DFT results

Within PET-MAD-S 1.6 (machine-learned potential), ZrWN (No. 156) is found to have a lowest zone-center optical phonon frequency (negative if imaginary) of 41.57 cm^-1. Within DFT-LDA, TiAsCl (No. 156) (+1% biaxial strain parallel to (0001), zero out-of-plane strain) is found to have a lowest zone-center optical phonon frequency (negative if imaginary) of 150.2 cm^-1. ScPd2Al (No. 225) (in the ScPd2Sn lattice) was studied in DFT-LDA, where its lowest zone-center optical phonon frequency (negative if imaginary) equals 68.79 cm^-1. In the lab, Pt2Si (I4/mmm) shows a resistivity of 35.2 μΩ cm (film, 295 K, four-point probe). Within GGA-PBEsol, Pt2Si (No. 139) (-1.5% isotropic strain within the (001) plane) is found to have a lowest zone-center optical phonon frequency (negative if imaginary) of 127.8 cm^-1, a phonon-limited basal-plane resistivity at 300 K of 4.548 μΩ-cm, a phonon-limited electrical resistivity ρc at 300 K of 3.347 μΩ-cm, an EPC constant λ of 0.234 and an electron mean free path (EMFP) at 300 K of 34.39 nm. Experimentally, NbN (cubic, Fm-3m) has a resistivity of 58 μΩ cm. Experimentally, NbN (fcc, Fm-3m) has a resistivity of 78 μΩ cm. Experimentally, NbN (phase not stated) has an electron–phonon coupling constant of 0.95 (femtosecond pump-probe reflectivity). delta′-NbN was studied in GGA-PBEsol, where its lowest zone-center optical phonon frequency (negative if imaginary) equals 178.2 cm^-1, its phonon-limited basal-plane resistivity at 300 K equals 15.88 μΩ-cm, its phonon-limited electrical resistivity ρc at 300 K equals 12.99 μΩ-cm, its EPC constant λ equals 0.187 and its electron mean free path (EMFP) at 300 K equals 15.46 nm. CaCN2 (No. 166) (uniaxial strain ∥ [0001]: +1.5%) was studied in GGA-PBEsol, where its lowest zone-center optical phonon frequency (negative if imaginary) equals 245.5 cm^-1, its lattice thermal conductivity (κxx + κyy + κzz)/3 at 300 K equals 18.50 W/m-K, its in-plane (⊥ c) lattice thermal conductivity at 300 K equals 17.24 W/m-K, its κph ∥ c at 300 K equals 21.02 W/m-K and its Tr(κL)/3 at 300 K with zero isotopic mass variance equals 18.77 W/m-K. Ca3BN3 (No. 123) (-2.4% isotropic strain within the (001) plane) was studied in SevenNet-l3i5 (machine-learned potential), where its lowest zone-center optical phonon frequency (negative if imaginary) equals 99.45 cm^-1. CdSn3O4 (P4/mmm) was studied in MACE-MPA-0 (machine-learned potential), where its lowest zone-center optical phonon frequency (negative if imaginary) equals -282.1 cm^-1. Ga2ScInN4 (P4mm) was studied in GGA-PBEsol, where its lowest zone-center optical phonon frequency (negative if imaginary) equals -153.2 cm^-1. Within GGA-PBEsol, ScAlN2 (R3m) is found to have a lowest zone-center optical phonon frequency (negative if imaginary) of 161.8 cm^-1, a mean electronic dielectric constant ε∞ of 6.008, a long-wavelength refractive index n∞ averaged over polarisation directions of 2.451 and a refractive index difference ne − no of -0.055. AgNi2Sn (No. 225) was studied in DFT-LDA, where its lowest zone-center optical phonon frequency (negative if imaginary) equals 154.3 cm^-1. Within PET-OMat-S (machine-learned potential), L10 AuCu (No. 123) is found to have a lowest zone-center optical phonon frequency (negative if imaginary) of 147.1 cm^-1. Within GGA-PBE, InAlN2 (No. 156) is found to have a lowest zone-center optical phonon frequency (negative if imaginary) of 144.3 cm^-1. Within PET-OMat-S (machine-learned potential), IrCu2 (I4/mmm) is found to have a lowest zone-center optical phonon frequency (negative if imaginary) of 129.4 cm^-1. Ti2Cd (No. 139) (+1.6% biaxial strain parallel to (001), zero out-of-plane strain) was studied in GGA-PBEsol, where its lowest zone-center optical phonon frequency (negative if imaginary) equals 103.5 cm^-1, its phonon-limited basal-plane resistivity at 300 K equals 44.63 μΩ-cm, its phonon-limited electrical resistivity ρc at 300 K equals 42.92 μΩ-cm, its EPC constant λ equals 0.460 and its electron mean free path (EMFP) at 300 K equals 6.208 nm. tetragonal PdF2 was studied in GGA-PBEsol, where its lowest zone-center optical phonon frequency (negative if imaginary) equals -42.19 cm^-1.